Simulation summary

Measurements on unstrained MgWO4 (P2/c) find a band gap of 4.95 eV (77 K, excitation threshold of thermally stimulated luminescence). We ran r2SCAN on huanzalaite (MgWO4) (-0.5% (001) biaxial strain) and found that its computed smallest direct gap is 3.826 eV. When GaP (F-43m) is measured, the smallest direct gap is 2.76 eV (300 K). We ran SCAN on zinc-blende GaP (F-43m) and found that its computed smallest direct gap is 2.345 eV. When wurtzite-derived Zn3MoN4 ((001) plane strained biaxially by -3%, remaining dimensions unchanged) is calculated with r2SCAN0, the computed smallest direct gap is 4.564 eV. When a (100)-oriented film of Cd3Zn2S5 (approximately 8 Å thick, {110} in cubic notation, with selenium replacing the outermost sulfur) is calculated with sX-LDA, the computed smallest direct gap is 2.370 eV. When KNaO (P4/nmm, No. 129) is calculated with AM05, the computed smallest direct gap is 2.473 eV. When Ga2AlAs3 (P31m, No. 157) is calculated with LDA, the computed smallest direct gap is 0.657 eV. We ran HSE06 on PbGeSeO6 (P312, No. 149) and found that its computed smallest direct gap is 3.770 eV and its m_h* (harmonic average over directions) is 0.564 m_0. We ran HSE06 on Be2Zn2S3Se (Pm, No. 6) and found that its computed smallest direct gap is 3.743 eV. We ran rVV10 on Hf3Pt2SSe9 (P3m1, No. 156) (remark: doubtful: the gap is so narrow that the bands may be crossed or inverted) and found that its computed smallest direct gap is 0.856 eV. We ran B3PW91 on CdHgSe2 (R3m, No. 160) and found that its computed smallest direct gap is 0.715 eV. We ran HSE06 on Ga6AlP6As (R3m) (at 1 GPa) and found that its computed smallest direct gap is 2.316 eV. When Mg2Hg2Se3Te (P3m1, No. 156) (+2% (0001) biaxial strain) is calculated with evGW@r2SCAN, the computed smallest direct gap is 0.778 eV. When SO2 (Aea2, No. 41) is calculated with vdW-DF3-opt2, the computed smallest direct gap is 3.187 eV. When RbMg4P2Bi (P4/mmm, No. 123) is calculated with HSE06, the computed smallest direct gap is 1.385 eV. When SrPbIn2Al2Te8 (P422, No. 89) is calculated with OFR2, the computed smallest direct gap is 1.170 eV. We ran r2SCAN on Pb4Zr3TiO12 (P4/mmm) (at 2 GPa) and found that its computed smallest direct gap is 2.121 eV. We ran HSE06 on the PbClI (100) surface (P4/nmm, No. 129) (thickness t = 7.1 Å) and found that its computed smallest direct gap is 3.445 eV. When AuInTe2 (P1, No. 1) (+0.8% (001) biaxial strain) is calculated with HSE06, the computed smallest direct gap is 1.635 eV, the energy relative to the unstrained structure is 0.696 meV atom⁻¹ and the mean in-plane stress σ_∥ (positive = tensile) is 0.411 GPa. When ScBiO4 (Cmmm, No. 65) (-0.5% (010) biaxial strain) is calculated with evGW0@r2SCAN, the computed smallest direct gap is 2.228 eV and the median optical transition energy is 8.645 eV. We ran PBEsol on BaSr5Si2O10 (Fmm2, No. 42) (-1.2% (001) biaxial strain) and found that its computed smallest direct gap is 3.584 eV. We ran WC on Bi2InS4I (C2/m, No. 12) (+1.5% (001) biaxial strain) and found that its computed smallest direct gap is 1.219 eV. We ran HSEsol on LuLiO2 (P63/mmc, No. 194) and found that its computed smallest direct gap is 4.412 eV. We ran r2SCAN+rVV10 on Al2SSe2 (P-3m1, No. 164) and found that its computed smallest direct gap is 1.700 eV. We ran HSE06 on Ga2S2Te (I41md) and found that its computed smallest direct gap is 3.196 eV. We ran HISS on In3Al2P2As3 (R3m, No. 160) and found that its computed smallest direct gap is 1.882 eV and its m_h* (harmonic average over directions) is 0.222 m_0. Experimentally, MgZnO2 (alloy, P63mc) has a band gap of 4.5 eV (film). We ran HSE06 on MgZnO2 (Pmmn, No. 59) (under 12 GPa pressure) and found that its computed smallest direct gap is 5.250 eV. We ran GW (G0W0@r2SCAN) on InGaMgO4 (R3m, No. 160) and found that its computed smallest direct gap is 4.038 eV. We ran PBEsol on Mg2ZnSSe2 (P3m1, No. 156) (in the Cd2ZnSSe2 lattice) and found that its computed smallest direct gap is 1.680 eV. We ran PBEsol on Na2AuGaF6 (C2/m, No. 12) and found that its computed smallest direct gap is 2.961 eV. When Mg2Cd3S3Se2 (R3m) (+3% biaxial strain in the (0001) plane, other dimensions held) is calculated with HSE06, the computed smallest direct gap is 1.879 eV, the energy relative to the unstrained structure is 17.16 meV atom⁻¹ and the mean in-plane stress σ_∥ (positive = tensile) is 3.352 GPa. We ran GW (G0W0@r2SCAN) on Sc2OSeF2 (R-3m, No. 166) and found that its computed smallest direct gap is 3.779 eV. When Ga3AlP4 (P-4m2) (+1.5% biaxial strain in the (001) plane) is calculated with LAK, the computed smallest direct gap is 2.200 eV.